Simulation summary

crystal; space group; functional; result; measured
xenotime-type LuPO₄; -; DFT (PBEsol); entropy S at T = 298.15 K 99.42 J/(mol K); standard entropy 99.72 J/(mol K) (298.15 K, adiabatic calorimetry)
Na₂La₂Fe₂Cl₃; P3̄m1; PBEsol, harmonic, at constant volume; PBEsol harmonic phonon heat capacity C_V at 298 K 216.0 J/(mol K); -
Ba3Lu2Hf3O12; R3; r2SCAN, harmonic, at constant volume; constant-volume heat capacity at 298 K (r2SCAN, harmonic approximation) 412 J/(mol K); -
Li4NbS2Cl3; P-6m2; PBEsol, harmonic; "edge ratio ν_high/ν_low of the lowest-frequency vibrational band gap calculated with PBEsol (1 if no gap opens) 1; phonon zero-point energy (ZPE) with the PBEsol functional 44.8 meV atom⁻¹; vibrational entropy at 298 K (PBEsol) 246 J/(mol K); PBEsol harmonic phonon heat capacity C_V at 298 K 221 J/(mol K)"; -
InAlO₃; R3m; a learned potential, harmonic, on a structure that the potential relaxed and DFT didn't; "MLIP ratio of the top to the bottom of the first phonon gap (1 if gapless) 1; vibrational zero-point energy calculated with a machine learning force field 78.0 meV atom⁻¹; vibrational entropy at 298 K from a machine-learning potential 74.5 J/(mol K)"; -
Gd₆PdGa₃; Immm; a learned potential, harmonic, at constant volume, on a structure that the potential relaxed and DFT didn't; MLIP harmonic C_V(298 K) 244 J/(mol K); -
BaClI; P4/nmm; DFT (PBEsol); entropy S at T = 298.15 K 140.70 J/(mol K); -
Ba₂HgBi; Fm3̄m; PBEsol, quasi-harmonic to first order, at constant pressure, with the electrons' part, if any; PBEsol specific heat at constant pressure at 300 K 104.4 J/(mol K); -